BaGa4O7 in P63/m, (10-10) surface, BaGa2O4 termination above Ga4O6 by r2SCAN meta-GGA -> Ba surface-atom displacement along the outward normal, referenced to the slab center -0.03 angstrom, Ga surface-atom displacement along the outward normal, referenced to the slab center -0.26 angstrom, O surface-atom displacement along the outward normal, referenced to the slab center 0.06 angstrom
FeSi-type manganese monosilicide by RPBE -> Mn spin moment 1.02 μB [expt.: ordered moment = 0.4 μB (for Mn, roughly, in the limit of 0 K)]
Ag2GaAlSe4 in I-4 by r2SCAN+rVV10 and r2SCAN -> frequency ω of the strongest infrared-active mode 354 cm^-1, IR intensity of the most intense mode 649 km/mol, ΣI_IR 1676 km/mol, wavenumber of the highest-lying longitudinal polar phonon 373 cm^-1
Ba2Zn4In3Sn in P-4m2 by r2SCAN meta-GGA -> width of the photon-energy range with hyperbolic dispersion 0.00 eV, average interband contribution to Im(ε) in the 800–2500 nm range 25
zinc selenate (ZnSeO4) in I-4 by r2SCAN meta-GGA -> shear modulus G 7.7 GPa, Young's modulus 20.1 GPa, lateral contraction ratio ν 0.31, mass per unit volume 3.45 g/cm3, hydrostatic bulk modulus 17.4 GPa, elastic anisotropy (universal index) 1.9
ThTe2 in P-3m1 by HSE06+D3 -> formation energy per atom -1.27 eV per atom
Ru2IrZn6Pd3 in Cmmm by HSE06 hybrid DFT -> DOS within ~0.4 eV of EF 0.509 states/eV per atom
Ce2PuTaN6 in P21/c by r2SCAN meta-GGA -> formation energy per atom -1.41 eV per atom
K2HgSn in Cmcm by r2SCAN meta-GGA -> minimum Hg–Sn interatomic distance 2.78 angstrom, minimum K–Sn interatomic distance 3.69 angstrom
Ti6ZnSb2 in P-62m by r2SCAN meta-GGA -> magnitude of e²qQ/h at the Sb site 89.8 MHz, highest NQR transition frequency for Sb 27.0 MHz
Ni2VGa in I4/mmm by r2SCAN meta-GGA -> electric field gradient Vzz at Ni 0.95 ×10²¹ V/m², asymmetry parameter of the electric field gradient at Ni 0.00, magnitude of e²qQ/h at the Ni site 3.71 MHz, highest NQR transition frequency for Ni 1.85 MHz, electric field gradient Vzz at V 2.53 ×10²¹ V/m², asymmetry parameter of the electric field gradient at V 0.00
Y2ScIn in Imm2 by r2SCAN meta-GGA -> average interband contribution to Im(ε) in the 800–2500 nm range 31